When KNa2P (Pmmn) is calculated with SCAN+rVV10, the volume is 27 Å3/atom.
We ran r²SCAN with HSE06 band edges on interstitial Al in GaAl7O12 (R-3) (in the growth that favours it most) and found that its defect formation energy ΔH_D,q (q = +3, E_F = E_V) is -6.40 eV.
When a free-standing 2D crystal of Ga6Te4SeS (Cm, #8) (N = 2 layers) is calculated with MACE-MPA-0+D3(BJ) (machine-learned potential), the cleavage energy is 0.3 J/m^2.
We ran r²SCAN+rVV10 on C12H8Ag2N8O6 (C2/c, #15) and found that its per-atom electron population of the occupied N(2p) states is 2.9, its nitrogen 2p band centre (filled states only, valence band top at zero) is -5.94 eV, its per-atom electron population of the occupied H(1s) states is 0.6 and its hydrogen 1s band centre (filled states only, valence band top at zero) is -6.95 eV.
We ran r²SCAN+rVV10 shifted to the HSE06 gap on Tl3GeTe3 (P-1) and found that its static refractive index n(0) is 3.54, its high-frequency dielectric constant is 12.5, its 589 nm refractive index is 4.34, its Δn(λ → ∞) is 0.131, its birefringence at a wavelength of 589 nm is 0.709 and its optical absorption edge at 1 μm⁻¹ (direct transitions only) is 1.35 eV.
We ran HSE06 + spin-orbit coupling on litharge (PbO) and found that its intrinsic thermopower at 900 K is -628 uV/K.
We ran r²SCAN+rVV10 on melt-quenched amorphous hafnium strontium oxide (Sr/(Hf+Sr) = 0.25) (remark: a learned potential made the glass) and found that its Cahill–Pohl κ_min at 300 K is 0.82 W/m·K, its glass-limit thermal conductivity from Cahill's formula for T ≫ Θ_D is 0.90 W/m·K, its compressional wave velocity is 4.47 km/s and its v_T is 2.37 km/s.
When AcSrK2O4 (P2/m, #10) is calculated with r2SCAN, the per-atom electron population of the occupied K(3p) states is 6.0, the mean energy of the filled potassium 3p states measured from the Fermi level is -12.65 eV, the per-atom electron population of the occupied Ac(6d) states is 1.2, the mean energy of the filled actinium 6d states measured from the Fermi level is -1.64 eV, the per-atom electron population of the occupied Ac(5f) states is 0.5 and the mean energy of the filled actinium 5f states measured from the Fermi level is -1.16 eV.
We ran r²SCAN+rVV10 on Pd6Ge2S (P-62m) and found that its shear elastic modulus is 25 GPa and its Young's modulus is 73 GPa.
When AlGa2In2N5 (Cm, #8) is calculated with HSE06, the theoretical largest eigenvalue gap in the neighborhood of the Fermi level is 1.914 eV and the theoretical HOMO-LUMO energy gap ΔE_HL is 1.914 eV.
When HfCoBr6 (P-31c, #163) is calculated with r²SCAN+U+rVV10, the m_e* (∥ ab) is 11 m_e.
We ran r2SCAN on Sn2PdSrGe (I4mm, #107) and found that its per-atom electron population of the occupied Pd(4d) states is 9.4, its mean energy of the filled palladium 4d states measured from the Fermi level is -3.69 eV, its per-atom electron population of the occupied Sn(5s) states is 1.5, its mean energy of the filled tin 5s states measured from the Fermi level is -7.17 eV, its per-atom electron population of the occupied Sn(5p) states is 2.7 and its mean energy of the filled tin 5p states measured from the Fermi level is -3.25 eV.
When AuY6Se5 (C2/m, #12) is calculated with r2SCAN, the elastic constant C46 is 19.1 GPa.
When Mg3TeO6 (R3) is calculated with a hybrid's calculation of manganese's light (HSE06 ΔSCF on r²SCAN+U's structure, scaled to measurement), the photon energy of Mn(II) emission is 1.852 eV.
We ran r2SCAN on FeTi3 (Immm, #71) and found that its local magnetic moment on Fe is -1.20 μB.
When Mg4Na2Cs2SbAs3 (I4mm, #107) (ε_biax = -3.6% in the (001) plane) is calculated with PBEsol (remark: without LO-TO splitting), the top zone-centre optical mode is 353 cm⁻¹.
When In7N2P5 (R3m) is calculated with r2SCAN (remark: without LO-TO splitting), the top zone-centre optical mode is 530 cm⁻¹.
When ZnMgS2 (P-4m2, #115) is calculated with PBEsol, with HSE06's band energies, the n-type weighted mobility μ_n(m_d*/m_0)^(3/2) is 34 cm²/Vs and the electron mobility μ_e in the [001] direction is 300 cm²/Vs.
We ran r2SCAN on ZnCoSc4 (F-43m, #216) and found that its K_0 is 75 GPa.
We ran r2SCAN on CuFe5Ti6 (Immm, #71) and found that its Ti 3d projected DOS at the Fermi level (states/eV per Ti atom) is 0.59, its Fe 3d projected DOS at the Fermi level (states/eV per Fe atom) is 0.70 and its Cu 3d projected DOS at the Fermi level (states/eV per Cu atom) is 0.28.
We ran r2SCAN on GaCa3N3 (Cmcm, #63) (300 K) and found that its frequency ω at which the normalized cumulative κ_L reaches 50% is 70 cm⁻¹ and its frequency ω at which the normalized cumulative κ_L reaches 90% is 241 cm⁻¹.
We ran r2SCAN on In7PdSr2 (P-4m2, #115) and found that its volume-specific absorption cross-section σ_abs/V of a small sphere in H₂O (400–700 nm) is 15 μm²/μm³ and its volume-specific absorption cross-section σ_abs/V of a small sphere in H₂O (700–1350 nm) is 5.3 μm²/μm³.
When holes in LaAs2 (P21/c) is calculated with r²SCAN + spin-orbit coupling (remark: The undoped crystal's own electrons and holes change the coefficient by 10 μV/K or more up to 10¹⁸ per cm³ at 300 K, up to 10¹⁹ at 600 K and up to 10²⁰ at 900 K, and the second set's often at heavier doping and lower temperature too. Those values, of which some even have their sign reversed, hang on the gap, and on giving electrons and holes the same relaxation time. r2SCAN usually makes a gap too narrow. HSE06 gives these bands a gap of 0.37 eV), the peak relaxation-time-normalized power factor at 300 K with S at least 100 μV K⁻¹ in absolute value is 6.9 ×10¹⁰ W/(m K² s).
When CeNaCs2Cl6 (Fm-3m, #225) is calculated with r²SCAN+U, the per-atom electron population of the occupied Cs(5p) states is 6.0, the cesium 5p band centre (filled states only, valence band top at zero) is -8.22 eV, the per-atom electron population of the occupied Ce(5d) states is 1.6, the per-atom electron population of the occupied Ce(4f) states is 1.2, the cerium 4f band centre (filled states only, valence band top at zero) is -0.27 eV and the per-atom electron population of the occupied Cl(3p) states is 5.6.
We ran PET-OMAD-S (machine-learned potential) on Ga4AlAs3N2 (C2) (at 12 GPa) and found that its volume is 16 Å3/atom.
When Y5O10Te2Br3 (C2/m, #12) is calculated with r2SCAN, the electric field gradient (EFG) V_zz at tellurium nuclei is -48.3 ×10²¹ V/m² and the asymmetry parameter η of the Te EFG tensor is 0.17.
We ran r2SCAN on Al5Ti3 (P4/mmm, #123) and found that its slope of ln(magnetic moment) vs. ln(volume) is 5.02 and its incompressibility K is 116 GPa.
We ran r²SCAN+rVV10 on In2SeS5 (P1, #1) and found that its mass density is 3.61 g/cm3, its E_hull (compound itself excluded from the hull) is 215 meV per atom and its cohesive energy E_c is 3.19 eV per atom.
We ran r²SCAN+U on LiNpSn2Cl8 (P-1) and found that its magnetic moment is 0.3 μB per atom.
When Cu2MoSe4 (I-42m) is calculated with r2SCAN, the shear elastic modulus is 15 GPa and the Young's modulus is 36 GPa.
We ran r2SCAN on InCa3N3 (P63/m, #176) and found that its volume is 17 Å3/atom.
We ran r2SCAN on Ga11In3 (Immm, #71) and found that its heat of formation is 0.1 eV per atom.